Simulation summary

CrB-type PtHf
functional: PBEsol
cell volume per atom: 18.2 Å³ per atom
experiment: PtHf (Pm-3m): volume 16.85 Å³/atom (diffraction)

AgPd2Sc4 (R-3m, No. 166)
functional: r2SCAN
average Bader volume of Sc: 12.8 Å3
average Bader volume of Pd: 33.2 Å3
average Bader volume of Ag: 24.1 Å3

MoPt2-type Pt2V (Immm, No. 71)
functional: RPBE
total magnetic moment per atom: 0.00 Bohr magnetons per atom

SiS2O8 (C2/m, No. 12), absolute temperature 600 K
functional: r2SCAN+rVV10
cubic anharmonic force as a percentage of the harmonic force at classical thermal displacements: 16
four-phonon scattering as a percentage of all scattering of heat-carrying phonons: 36
percentage contribution of tunneling to thermal conductivity: 16

AlHg2AgSe4 (I-42m, No. 121)
functional: r2SCAN
CBM effective mass: 0.06 m0

CuCe2O4 (I4/mmm, No. 139)
functional: SevenNet-l3i5 (machine-learned potential)
stiffness matrix element C44: 18.54 GPa
Poisson's ratio (Voigt–Reuss–Hill average): 0.349
polycrystalline P-wave velocity: 5.031 km/s
transverse wave speed cT in a polycrystalline solid: 2.424 km/s
θD from elastic constants: 341.1 K

SnCu4Mg (F-43m, No. 216)
functional: PBEsol + spin-orbit coupling
ħω_p: 4.3 eV
⟨v_F²⟩^(1/2): 0.81 ×10⁶ m/s
ħω_ln: 13 meV
λ-weighted rms phonon frequency √⟨ω²⟩: 16 meV
EPC constant λ × second moment of the phonon energy ⟨ω²⟩: 39 meV²
energy below which phonons contribute 50% of the EPC constant λ: 13 meV

Sn8Cd4Be3MoP16 (I-4, No. 82)
functional: r2SCAN
modulus of elasticity in shear: 37 GPa
elastic modulus (E): 95 GPa